Simulation summary

PbKIF2 (space group Cmcm); r²SCAN shifted to the HSE06 gap; E_onset (direct absorption, α = 1/μm) 4.58 eV; calculated absorption edge offset above E_g 0.42 eV; E_onset (direct absorption, α = 10/μm) 4.68 eV; linear absorption coefficient (direct transitions, 589 nm) 0.00 per μm; ideal solar cell efficiency η (thickness L = 0.5 μm, direct absorption) 0.0 %
CrWVTi (space group F-43m); DFT-r2SCAN; shear modulus G 72.1 GPa; Young modulus 191 GPa; Poisson's coefficient ν 0.33; density ρ 9.70 g/cm³; modulus of hydrostatic compression 185 GPa; universal anisotropy 0.35
AuRb2As (space group Cmcm), on the lattice of Cs2AuAs; AK13; ε_∞ (isotropic average) 4.680; directionally averaged long-wavelength refractive index 2.163
junction between InxGa1−xAs (x = 0.0625) and InxAl1−xP (x = 0.375) (substrate: In0.4375Ga0.5625P(001)); HSE06 + SOC; conduction band offset ΔE_c (positive if lower in In0.0625Ga0.9375As) 0.103 eV; valence band offset ΔE_v (positive if lower in In0.375Al0.625P) 0.864 eV; calculated band gap of In0.0625Ga0.9375As 1.207 eV; calculated band gap of In0.375Al0.625P 2.174 eV
Al14Ca12O33 (space group I-4); vdW-DF3-opt2; a 12.024 Å; c 11.922 Å
Pt2AgAu (space group P2/m); SOGGA; lowest zone-center optical phonon frequency (negative if imaginary) 75.25 cm⁻¹
amorphous SiO2-Al2O3-SrO-B2O3 (molar ratio 68.6:14.2:13:4.1); r²SCAN+rVV10 (remark: a learned potential made the glass); electronic dielectric constant ε_el 2.34; ε(0) 5.99
Zn4YCa2Si4 (space group Immm); DFT-r2SCAN; mean atoms-in-molecules (AIM) basin volume for Ca 13.8 Å3; mean atoms-in-molecules (AIM) basin volume for Y 16.5 Å3; mean atoms-in-molecules (AIM) basin volume for Zn 17.9 Å3; mean atoms-in-molecules (AIM) basin volume for Si 23.4 Å3
CsNa3P4O12·4H2O (space group Imm2); DFT-r2SCAN; max. EO coefficient r_ij 1.58 pm/V; maximum electro-optic figure of merit n³r 5.26 pm/V; maximum electro-optic figure of merit n³r/ε (ε along the field) 1.25 pm/V
B14Se5 (space group Cm); r²SCAN+rVV10; magnetic moment per atom 0.0 μB/atom
CoHoSb (space group F-43m), double counting: fixed, bands: r2scan, kelvin: 600; r²SCAN+DMFT at 600 K with a fixed double counting, paramagnetic, with an assumed rate for phonons (remark: with mostly assumed scattering); DFT+DMFT thermopower S(600 K) 10 μV K⁻¹
ceria (CeO2); DFT-r2SCAN; bulk modulus K 192 GPa; vs experimental value: bulk modulus 202 GPa (cubic fluorite, high-pressure powder XRD)
BiAg3Te4 (space group P-1); r²SCAN+rVV10; formation energy per atom -0.1 eV atom⁻¹
alpha-Ti; PET-OMat-S (machine-learned potential); volume per atom 17 Å³ per atom; vs experimental value: volume 17.66 Å³/atom (diffraction)
Ca2LaAgF8 (space group I4/mmm); DFT-r2SCAN; principal EFG component V_zz at the Ag site -1.40 ×10²¹ V/m²; Ag-site field-gradient asymmetry parameter 0.00; principal EFG component V_zz at the Ca site 0.62 ×10²¹ V/m²; Ca-site field-gradient asymmetry parameter 0.00; magnitude of the Ca quadrupole coupling constant 0.614 MHz; highest Ca NQR frequency 0.132 MHz
kappa-Al2O3, C_O, site 4a at 0.02 0.82 0.13; DD-RSH-CAM; charge-state transition level (+3/+4) referenced to the VBM 3.30 eV; charge-state transition level (+3/+4) under the CBM 5.78 eV; charge-state transition level (+1/+3) referenced to the VBM 3.90 eV; charge-state transition level (+1/+3) under the CBM 5.17 eV; charge-state transition level (-2/-1) referenced to the VBM 5.71 eV; charge-state transition level (-2/-1) under the CBM 3.36 eV
Cr3KS5 (space group C2/m), at 600 K; DFT-r2SCAN; κ_ph ∥ a 1.3 W/mK; lattice contribution to the b-axis thermal conductivity 4.9 W/mK; phonon thermal conductivity parallel to c 2.3 W/mK
La2ScAlO6 (space group P-6m2); DFT-PBEsol; lowest zone-center optical phonon frequency (negative if imaginary) 56.51 cm⁻¹; ε_∞ (isotropic average) 3.861; directionally averaged long-wavelength refractive index 1.965
ordered YPt2Sn0.5Ge1.5 (space group P-4m2); DFT-r2SCAN; principal EFG component V_zz at the Y site 3.35 ×10²¹ V/m²; Y-site field-gradient asymmetry parameter 0.22; principal EFG component V_zz at the Sn site -11.9 ×10²¹ V/m²; Sn-site field-gradient asymmetry parameter 0.00
InS (space group Immm); r²SCAN+rVV10; distance between the nearest indium and sulfur atoms 2.52 Å
WTaB (space group Cmcm); DFT-r2SCAN; real dielectric function ε_1(633 nm) 5.1; ε_2 at 633 nm 23
Ga5InSrBa4 (space group P-6m2); DFT-r2SCAN; principal EFG component V_zz at the Sr site 1.97 ×10²¹ V/m²; Sr-site field-gradient asymmetry parameter 0.00; magnitude of the Sr quadrupole coupling constant 14.5 MHz; highest Sr NQR frequency 2.42 MHz; principal EFG component V_zz at the In site 2.74 ×10²¹ V/m²; In-site field-gradient asymmetry parameter 0.00
Sn3Ir4MgLa2 (space group P-4m2); DFT-r2SCAN; volume per atom 22 Å³ per atom
RbCaCl3 (space group I4/mcm); r²SCAN + SOC; valence-band spin-splitting energy 0.00 meV; spin-splitting coefficient α_VB 0.00 eV Å; conduction band spin-splitting energy 0.00 meV; spin-splitting coefficient α for conduction electrons 0.00 eV Å
AuHfN(10-11) surface (space group R-3m), 12.1 Å film; HISS (remark: doubtful: the cells may differ in a second way, such as a distortion that only some of them made, so their differences needn't come from the stated change); calculated direct band gap 0.677 eV
CoFe7 (space group Im-3m); DFT-r2SCAN; interband contribution to ε_2 at 0.5 eV 22; interband contribution to ε_2 at 0.75 eV 22; interband contribution to ε_2 at 1 eV 18; interband contribution to ε_2 at 1.25 eV 22; interband contribution to ε_2 at 1.5 eV 21; interband contribution to ε_2 at 2 eV 18
rock-salt BaS, P_S, in the growth that favours it most; r²SCAN+rVV10 with HSE06 band edges (remark: further charges may be stable); formation energy (E_F = E_g/2) 1.17 eV
TaCu3S4 (space group Pmn21); r²SCAN shifted to the HSE06 gap; refractive index extrapolated to infinite wavelength 3.09; high-frequency dielectric constant ε_∞ 9.54; refractive index at 589 nm 3.97; long-wavelength birefringence 0.093; birefringence value (Δn) at λ = 589 nm 0.160; E_onset (direct absorption, α = 1/μm) 2.12 eV; vs experimental value: TaCu3S4 (P-43m): refractive index 2.19 (film, at 852 nm, optical interference fringes)
Al2BaTe4 (space group P4/nbm); DFT-r2SCAN; volume per atom 36 Å³ per atom; vs experimental value: volume 34.77 Å³/atom (diffraction)
LaRbSeS (space group R3m); r²SCAN+rVV10; m* of holes parallel to the (001) plane 0.97 m₀; m_h* (∥ c) 4.4 m₀
BiPt9Sc2 (space group P4/mmm); DFT-r2SCAN; average interband dielectric loss factor ε″ over the 800–2500 nm band 39
Ag3AsO4 (space group P-43n); r²SCAN + SOC (remark: The undoped crystal's own electrons and holes change the coefficient by 10 μV/K or more up to 10²⁰ per cm³ at 300 K, up to 10²⁰ at 600 K and up to 10²¹ at 900 K, and the second set's often at heavier doping and lower temperature too. Those values, of which some even have their sign reversed, hang on the gap, and on giving electrons and holes the same relaxation time. r2SCAN usually makes a gap too narrow. HSE06 gives these bands a gap of 1.23 eV); intrinsic σ/τ at room temperature 0.59 ×10¹⁸ per Ω m s; intrinsic σ/τ at 600 K 2.8 ×10¹⁸ per Ω m s; intrinsic σ/τ at 900 K 6.0 ×10¹⁸ per Ω m s